How well do first-principles methods describe TaB (Cmcm)?

Heat capacity at 300 K
- calculated, PBEsol, quasi-harmonic to first order, at constant pressure: 37.8 J/(K mol TaB)
- calculated, DFT (r2SCAN): 37.64 J/(K mol TaB)
- calculated, r²SCAN, quasi-harmonic to first order, at constant pressure, with the electrons' part, if any: 37.8 J/(K mol TaB)
- calculated, DFT (PBEsol): 37.6 J/(K mol TaB)
- calculated, PET-OMAD-S (machine-learned potential): 37.84 J/(K mol TaB)
- lab: 47.34 J/(mol K) (heat capacity, CrB type)

Resistivity at 300 K
- calculated, the Boltzmann equation for a metal (on r²SCAN's electron-phonon coupling, with PBEsol's spin-orbit correction): 11.14 μΩ cm
- calculated, DFT (PBEsol): 8.561 μΩ cm
- calculated, DFT (r2SCAN): 9.01 μΩ cm
- calculated, PBEsol with spin–orbit coupling: 10 μΩ cm
- lab: 100 μΩ cm (orthorhombic, 298 K)

Bulk modulus
- calculated, DFT (PBE): 287 GPa
- calculated, r²SCAN+rVV10: 305 GPa
- calculated, PET-OMAD-S (machine-learned potential): 266.4 GPa
- calculated, DFT (r2SCAN): 301 GPa
- calculated, DFT (PBEsol): 303 GPa
- lab: 302 GPa (compression measurement)